Computed values

Formula; Symmetry; Case; Functional; Remark; Result; experiment
Mg4NF5; C2/m; temp. 300 K; r²SCAN; -; "lattice contribution to the thermal conductivity parallel to a 2.0 W/(m·K); κL,b 4.4 W/(m·K); lattice thermal conductivity κl in the c direction 1.7 W/(m·K)"; -
KPt2S3; R-3m; temp. 300 K; r²SCAN; -; "lattice contribution to the thermal conductivity parallel to a 4.9 W/(m·K); κL,b 4.9 W/(m·K); lattice thermal conductivity κl in the c direction 0.66 W/(m·K)"; -
NiTi2O2(PO4)2; P21/c; temp. 600 K; r2SCAN+U; -; "lattice contribution to the thermal conductivity 3.3 W/(m·K); isotopically pure lattice thermal conductivity 3.3 W/(m·K); phonon thermal conductivity κph in grains of size 100 nm 2.8 W/(m·K); lattice thermal diffusivity αL 1.0 mm²/s; ρc_v 3.14 MJ/(m³ K); anharmonic linewidth/frequency (heat-capacity-weighted, %) 3.4"; -
LuBiO3; R3c; temp. 300 K; r²SCAN; -; "lattice contribution to the thermal conductivity 3.5 W/(m·K); isotopically pure lattice thermal conductivity 3.5 W/(m·K); phonon thermal conductivity κph in grains of size 100 nm 2.5 W/(m·K); lattice thermal diffusivity αL 1.5 mm²/s; ρc_v 2.29 MJ/(m³ K); anharmonic linewidth/frequency (heat-capacity-weighted, %) 4.1"; -
SrLa3Mn3CrO12; R3; at 300 K; r2SCAN+U; -; "lattice contribution to the thermal conductivity parallel to a 2.0 W/(m·K); κL,b 2.0 W/(m·K); lattice thermal conductivity κl in the c direction 2.3 W/(m·K)"; -
MgCdSeS; P3m1; at 300 K; r2SCAN+rVV10; -; "lattice contribution to the thermal conductivity 9.1 W/(m·K); isotopically pure lattice thermal conductivity 9.4 W/(m·K); phonon thermal conductivity κph in grains of size 100 nm 5.4 W/(m·K); lattice thermal diffusivity αL 6.0 mm²/s; ρc_v 1.51 MJ/(m³ K); anharmonic linewidth/frequency (heat-capacity-weighted, %) 1.5"; -
Mo3Al8; C2/m; at 300 K; r²SCAN; -; "lattice contribution to the thermal conductivity 14 W/(m·K); isotopically pure lattice thermal conductivity 14 W/(m·K); phonon thermal conductivity κph in grains of size 100 nm 9.2 W/(m·K); lattice thermal diffusivity αL 5.8 mm²/s; ρc_v 2.39 MJ/(m³ K); anharmonic linewidth/frequency (heat-capacity-weighted, %) 0.68"; -
Ba3Ge2B6O16; P-1; temp. 300 K; r²SCAN; -; "lattice contribution to the thermal conductivity 1.9 W/(m·K); isotopically pure lattice thermal conductivity 1.9 W/(m·K); phonon thermal conductivity κph in grains of size 100 nm 1.6 W/(m·K); lattice thermal diffusivity αL 0.89 mm²/s; ρc_v 2.13 MJ/(m³ K); anharmonic linewidth/frequency (heat-capacity-weighted, %) 2.7"; -
half-Heusler TiPtSn; -; temp. 300 K; r²SCAN; -; "lattice contribution to the thermal conductivity 19 W/(m·K); isotopically pure lattice thermal conductivity 19 W/(m·K); phonon thermal conductivity κph in grains of size 100 nm 7.9 W/(m·K); lattice thermal diffusivity αL 9.4 mm²/s; ρc_v 1.97 MJ/(m³ K); anharmonic linewidth/frequency (heat-capacity-weighted, %) 0.55"; -
defect chalcopyrite ZnGa2S4; I-4; at 600 K; r²SCAN; -; "lattice contribution to the thermal conductivity parallel to a 6.2 W/(m·K); κL,b 6.2 W/(m·K); lattice thermal conductivity κl in the c direction 8.2 W/(m·K)"; -
BiGa3(BO3)4; R32; temp. 300 K; r²SCAN; -; "lattice contribution to the thermal conductivity 6.0 W/(m·K); isotopically pure lattice thermal conductivity 6.0 W/(m·K); phonon thermal conductivity κph in grains of size 100 nm 4.5 W/(m·K); lattice thermal diffusivity αL 2.2 mm²/s; ρc_v 2.68 MJ/(m³ K); anharmonic linewidth/frequency (heat-capacity-weighted, %) 1.6"; -
Ca3TeO6; P21/c; temp. 600 K; r²SCAN; -; "lattice contribution to the thermal conductivity parallel to a 1.8 W/(m·K); κL,b 2.0 W/(m·K); lattice thermal conductivity κl in the c direction 1.9 W/(m·K)"; -
YCrOTe2; C2/m; at 600 K; r²SCAN; "metallic, and in good metals electrons carry most of the heat; the lattice part leaves out scattering by electrons, so may be too high"; "lattice contribution to the thermal conductivity 1.6 W/(m·K); isotopically pure lattice thermal conductivity 1.7 W/(m·K); phonon thermal conductivity κph in grains of size 100 nm 1.4 W/(m·K); lattice thermal diffusivity αL 0.88 mm²/s; ρc_v 1.87 MJ/(m³ K); anharmonic linewidth/frequency (heat-capacity-weighted, %) 4.0"; -
wurtzite BeS; P63mc; at 600 K; r²SCAN; -; "lattice contribution to the thermal conductivity 48 W/(m·K); isotopically pure lattice thermal conductivity 50 W/(m·K); phonon thermal conductivity κph in grains of size 100 nm 28 W/(m·K); lattice thermal diffusivity αL 19 mm²/s; ρc_v 2.62 MJ/(m³ K); anharmonic linewidth/frequency (heat-capacity-weighted, %) 0.94"; -
Ca3ZnMnO6; R-3c; at 300 K; r2SCAN+U; -; "lattice contribution to the thermal conductivity parallel to a 2.9 W/(m·K); κL,b 2.9 W/(m·K); lattice thermal conductivity κl in the c direction 5.2 W/(m·K)"; -
Na2Zn2Si2O7; Ama2; temp. 300 K; r²SCAN; -; "lattice contribution to the thermal conductivity 2.6 W/(m·K); isotopically pure lattice thermal conductivity 2.6 W/(m·K); phonon thermal conductivity κph in grains of size 100 nm 2.0 W/(m·K); lattice thermal diffusivity αL 1.1 mm²/s; ρc_v 2.42 MJ/(m³ K); anharmonic linewidth/frequency (heat-capacity-weighted, %) 2.9"; -
Ca5Ge3O11; P-1; temp. 600 K; r²SCAN; -; "lattice contribution to the thermal conductivity parallel to a 1.5 W/(m·K); κL,b 1.5 W/(m·K); lattice thermal conductivity κl in the c direction 1.2 W/(m·K)"; -
Ca3TeS2; P-3m1; temp. 600 K; r2SCAN+rVV10; -; "lattice contribution to the thermal conductivity 3.1 W/(m·K); isotopically pure lattice thermal conductivity 3.2 W/(m·K); phonon thermal conductivity κph in grains of size 100 nm 2.4 W/(m·K); lattice thermal diffusivity αL 2.0 mm²/s; ρc_v 1.59 MJ/(m³ K); anharmonic linewidth/frequency (heat-capacity-weighted, %) 2.6"; -
ordered BaHf0.5Ti0.5O3; P4mm; temp. 300 K; r²SCAN; -; "lattice contribution to the thermal conductivity parallel to a 6.8 W/(m·K); κL,b 6.8 W/(m·K); lattice thermal conductivity κl in the c direction 6.4 W/(m·K)"; -
Gd2CF2; P-3m1; temp. 600 K; r²SCAN; -; "lattice contribution to the thermal conductivity 2.9 W/(m·K); isotopically pure lattice thermal conductivity 2.9 W/(m·K); phonon thermal conductivity κph in grains of size 100 nm 2.4 W/(m·K); lattice thermal diffusivity αL 1.1 mm²/s; ρc_v 2.59 MJ/(m³ K); anharmonic linewidth/frequency (heat-capacity-weighted, %) 6.3"; -
NiCr2GeO6; R3; temp. 300 K; r2SCAN+U; -; "lattice contribution to the thermal conductivity parallel to a 24 W/(m·K); κL,b 24 W/(m·K); lattice thermal conductivity κl in the c direction 25 W/(m·K)"; -
La2AgP2O; C2/m; temp. 600 K; r²SCAN; -; "lattice contribution to the thermal conductivity parallel to a 0.94 W/(m·K); κL,b 2.3 W/(m·K); lattice thermal conductivity κl in the c direction 1.2 W/(m·K)"; -
Ti3W; Fm-3m; temp. 600 K; r²SCAN; "metallic, and in good metals electrons carry most of the heat; the lattice part leaves out scattering by electrons, so may be too high"; "lattice contribution to the thermal conductivity 3.1 W/(m·K); isotopically pure lattice thermal conductivity 3.1 W/(m·K); phonon thermal conductivity κph in grains of size 100 nm 2.8 W/(m·K); lattice thermal diffusivity αL 1.2 mm²/s; ρc_v 2.47 MJ/(m³ K); anharmonic linewidth/frequency (heat-capacity-weighted, %) 4.1"; -
defect chalcopyrite ZnAl2Te4; -; temp. 300 K; r2SCAN+rVV10; -; "lattice contribution to the thermal conductivity 6.3 W/(m·K); isotopically pure lattice thermal conductivity 6.5 W/(m·K); phonon thermal conductivity κph in grains of size 100 nm 3.3 W/(m·K); lattice thermal diffusivity αL 4.9 mm²/s; ρc_v 1.28 MJ/(m³ K); anharmonic linewidth/frequency (heat-capacity-weighted, %) 0.70"; -
marcasite FeS2; Pnnm; at 300 K; r²SCAN; -; "lattice contribution to the thermal conductivity parallel to a 48 W/(m·K); κL,b 51 W/(m·K); lattice thermal conductivity κl in the c direction 75 W/(m·K)"; FeS2 (Pa-3): thermal conductivity = 47.8 W/(m K) (single crystal, 295 K)
Zr3O3N2; Cm; temp. 600 K; r²SCAN; -; "lattice contribution to the thermal conductivity parallel to a 4.4 W/(m·K); κL,b 6.0 W/(m·K); lattice thermal conductivity κl in the c direction 5.8 W/(m·K)"; -
Na3SmBr6; R-3; temp. 300 K; r2SCAN+rVV10; -; "lattice contribution to the thermal conductivity 0.61 W/(m·K); isotopically pure lattice thermal conductivity 0.61 W/(m·K); phonon thermal conductivity κph in grains of size 100 nm 0.53 W/(m·K); lattice thermal diffusivity αL 0.47 mm²/s; ρc_v 1.30 MJ/(m³ K); anharmonic linewidth/frequency (heat-capacity-weighted, %) 7.8"; -
TbMoO4F; P21/c; at 600 K; r²SCAN; -; "lattice contribution to the thermal conductivity 1.5 W/(m·K); isotopically pure lattice thermal conductivity 1.5 W/(m·K); phonon thermal conductivity κph in grains of size 100 nm 1.3 W/(m·K); lattice thermal diffusivity αL 0.54 mm²/s; ρc_v 2.70 MJ/(m³ K); anharmonic linewidth/frequency (heat-capacity-weighted, %) 6.8"; -
Ag2In2GeO6; C2/m; at 300 K; r²SCAN; -; "lattice contribution to the thermal conductivity parallel to a 8.4 W/(m·K); κL,b 7.7 W/(m·K); lattice thermal conductivity κl in the c direction 13 W/(m·K)"; -
BiSe2; C2/m; temp. 600 K; r2SCAN+rVV10; -; "lattice contribution to the thermal conductivity 0.97 W/(m·K); isotopically pure lattice thermal conductivity 0.97 W/(m·K); phonon thermal conductivity κph in grains of size 100 nm 0.81 W/(m·K); lattice thermal diffusivity αL 0.69 mm²/s; ρc_v 1.40 MJ/(m³ K); anharmonic linewidth/frequency (heat-capacity-weighted, %) 7.1"; -
FeAlTeO6; P-31c; at 300 K; r2SCAN+U; -; "lattice contribution to the thermal conductivity parallel to a 13 W/(m·K); κL,b 13 W/(m·K); lattice thermal conductivity κl in the c direction 11 W/(m·K)"; -
CaBi2SnO8; Cmmm; temp. 300 K; r²SCAN; -; "lattice contribution to the thermal conductivity parallel to a 13 W/(m·K); κL,b 8.4 W/(m·K); lattice thermal conductivity κl in the c direction 15 W/(m·K)"; -